First-principles data

* CrPSe3 in Pnma: r²SCAN+rVV10 magnetic moment at the Cr site 2.87 Bohr magnetons, magnetic moment at the P site 0.04 Bohr magnetons [experimental value: CrPSe3 (C2/m): ordered moment = 3.2 μB (for Cr, 25 K, neutron powder diffraction)]
* MoMnRhSi in F-43m, No. 216: r2SCAN meta-GGA magnetic moment at the Mo site -0.90 Bohr magnetons, magnetic moment at the Mn site 3.11 Bohr magnetons, magnetic moment at the Rh site 0.10 Bohr magnetons
* KAmHfZrO6 in Cm, No. 8: r2SCAN meta-GGA magnetic moment at the Am site 5.44 Bohr magnetons
* Li2NbI6 in R-3: r²SCAN+rVV10 magnetic moment at the Nb site 0.80 Bohr magnetons
* PdRhGeO6 in P42nm, No. 102: r2SCAN meta-GGA magnetic moment at the Rh site 0.44 Bohr magnetons
* Mn2Ni9Te in P4/mmm, No. 123: r2SCAN meta-GGA magnetic moment at the Mn site 3.58 Bohr magnetons, magnetic moment at the Te site 0.05 Bohr magnetons
* UI2Cl in Cmcm, No. 63: r²SCAN+rVV10 magnetic moment at the U site 2.69 Bohr magnetons
* ScZrCuGa in F-43m: r2SCAN meta-GGA magnetic moment at the Sc site 0.26 Bohr magnetons, magnetic moment at the Zr site 0.33 Bohr magnetons, magnetic moment at the Cu site 0.05 Bohr magnetons, magnetic moment at the Ga site -0.03 Bohr magnetons
* Zr2CoRu in P4/mmm, No. 123: r2SCAN meta-GGA magnetic moment at the Zr site -0.11 Bohr magnetons, magnetic moment at the Co site 1.52 Bohr magnetons, magnetic moment at the Ru site 0.15 Bohr magnetons
* D03 FeCo3: r2SCAN meta-GGA magnetic moment at the Fe site 2.94 Bohr magnetons
* WNi14Al in P4/mmm: r2SCAN meta-GGA magnetic moment at the W site -0.09 Bohr magnetons
* NaPuVF6 in P-31c: r²SCAN+U magnetic moment at the Pu site 4.43 Bohr magnetons, magnetic moment at the V site 2.26 Bohr magnetons
* CuGa3Cr8Se16 in P-4m2, No. 115: r2SCAN meta-GGA magnetic moment at the Cu site -0.09 Bohr magnetons
* TlIn2PaSe4 in P2/m, No. 10: r²SCAN+rVV10 magnetic moment at the Pa site 0.67 Bohr magnetons
* CsV2Br6 in C2/m, No. 12: r²SCAN+U+rVV10 magnetic moment at the V site 2.26 Bohr magnetons
* NaLi4Ag3F12 in Im-3, No. 204: r2SCAN meta-GGA magnetic moment at the Ag site 0.37 Bohr magnetons, magnetic moment at the F site 0.07 Bohr magnetons
* LiAmW2O8 in P2/c: r2SCAN meta-GGA magnetic moment at the Am site 5.34 Bohr magnetons
* NiPt8Ga2 in C2/m: r2SCAN meta-GGA magnetic moment at the Ni site 0.92 Bohr magnetons
* FePd2 in I4/mmm, No. 139: r2SCAN meta-GGA magnetic moment at the Fe site 3.35 Bohr magnetons, magnetic moment at the Pd site 0.33 Bohr magnetons
* RbKPaO4 in I4mm, No. 107: r2SCAN meta-GGA magnetic moment at the Pa site 0.11 Bohr magnetons
* La2NiRhO6 in C2/m: r²SCAN+U magnetic moment at the Ni site 1.67 Bohr magnetons, magnetic moment at the Rh site 0.60 Bohr magnetons
* FeCoPt in Imm2: r2SCAN meta-GGA magnetic moment at the Fe site 3.18 Bohr magnetons, magnetic moment at the Co site 2.03 Bohr magnetons, magnetic moment at the Pt site 0.39 Bohr magnetons
* Sr8MgGa2 in C2/m, No. 12: r2SCAN meta-GGA magnetic moment at the Mg site 0.22 Bohr magnetons, magnetic moment at the Ga site 0.16 Bohr magnetons
* Li6FeO4 in P42/nmc, No. 137: r²SCAN+U magnetic moment at the Fe site 3.29 Bohr magnetons, magnetic moment at the O site 0.06 Bohr magnetons
* WMoF6 in R-3, No. 148: r²SCAN+U magnetic moment at the W site 1.51 Bohr magnetons, magnetic moment at the Mo site -1.74 Bohr magnetons
* Ti3Ni2IrGa3 in P-62m, No. 189: r2SCAN meta-GGA magnetic moment at the Ti site 0.27 Bohr magnetons, magnetic moment at the Ni site 0.23 Bohr magnetons, magnetic moment at the Ir site 0.03 Bohr magnetons
* Li2CdMnF6 in R3, No. 146: r²SCAN+U magnetic moment at the Mn site 4.24 Bohr magnetons
* Cu3ZnF7 in R3m, No. 160: r2SCAN meta-GGA magnetic moment at the Cu site 0.55 Bohr magnetons
* FePdTeO6 in P42nm, No. 102: r²SCAN+U magnetic moment at the Fe site 3.95 Bohr magnetons, magnetic moment at the Pd site -0.51 Bohr magnetons
* Co3Ni4Rh in C2/m, No. 12: r2SCAN meta-GGA magnetic moment at the Rh site 0.78 Bohr magnetons
* Ti2CuBi3 in P-4m2, No. 115: r2SCAN meta-GGA magnetic moment at the Ti site 0.35 Bohr magnetons
* Fe2PtGa in P4/mmm, No. 123: r2SCAN meta-GGA magnetic moment at the Fe site 2.94 Bohr magnetons, magnetic moment at the Pt site 0.13 Bohr magnetons, magnetic moment at the Ga site -0.11 Bohr magnetons